Computed values

crystal, space group, system, method, result, experiment
Ti3Ru4Zn, "R-3m, No. 166", -, DFT-r2SCAN, bulk resistivity times mean free path along the axis where the product is largest 13.1 ×10⁻¹⁶ Ω m², -
MgZnSe2, "Pmc21, No. 26", Zn vacancy, r²SCAN+rVV10 with HSE06 band edges, transition level ε(-2/-1) measured from the VBM 1.58 eV; transition level ε(-2/-1) measured down from the CBM 1.42 eV, -
BiSc6Se3, "P21/m, No. 11", -, DFT-r2SCAN, D(EF) with spin-orbit interaction 0.65 per eV per atom, -
Sr2SnO4, "P42/ncm, No. 138", -, DFT-HSE06, calculated direct band gap 4.56 eV; calculated SOC-corrected band gap 4.57 eV, "Sr2SnO4 (Cmce): optical gap 4.6 eV (roughly, at an unstated temperature, by optical absorption)"
Ba2ZnGa7, "P-4m2, No. 115", -, DFT-r2SCAN, ΔEf -0.48 eV atom⁻¹, -
C9H8F7NSi, "P-1, No. 2", -, r²SCAN+rVV10 shifted to the HSE06 gap, n(589 nm) at 56° from the a axis 1.48; n(589 nm) at 35° from the a axis 1.70; 589 nm refractive index along an indicatrix axis inclined at 27° to b 1.72, -
2H-MoS2, "P63/mmc, No. 194", Mo-site Ti, r²SCAN+rVV10 with HSE06 band edges, number of unpaired electrons per defect of charge 0 0.00; number of unpaired electrons per defect of charge -1 1; number of unpaired electrons per defect of charge -2 0.00, -
Ba3Mg2Bi2Sb2, "C2/m, No. 12", antimony-121 Mössbauer spectra, r²SCAN+rVV10, Sb isomer shift δ (vs. InSb) 0.56 mm/s; Sb quadrupole coupling constant -18.30 mm/s; electric field gradient (EFG) Vzz at antimony nuclei 41.7 ×10²¹ V/m²; antimony electric field gradient (EFG) asymmetry parameter 0.27, -
Co3Cu, "R-3m, No. 166", -, DFT-r2SCAN, 3d-projected electron count per Co site in the occupied bands 7.8; Co 3d-band center vs. EF (occupied states) -2.81 eV; 3d-projected electron count per Cu site in the occupied bands 9.8; Cu 3d-band center vs. EF (occupied states) -3.17 eV, -
Ge2Bi2Se5, Cm, "(010) surface, 11.5 Å film", DFT-HSE06, surface electron affinity χ 3.60 eV, -
Sr3V1.25Ti0.75O7, I4/mmm, random alloy, r²SCAN+U, site-averaged size of the atomic-sphere spin moment on vanadium 0.75 Bohr magnetons, -
Ce5Cm3N8, "R-3m, No. 166", -, DFT-r2SCAN, shortest Ce–N distance 2.52 Å; Cm–N nearest-neighbor distance 2.54 Å, -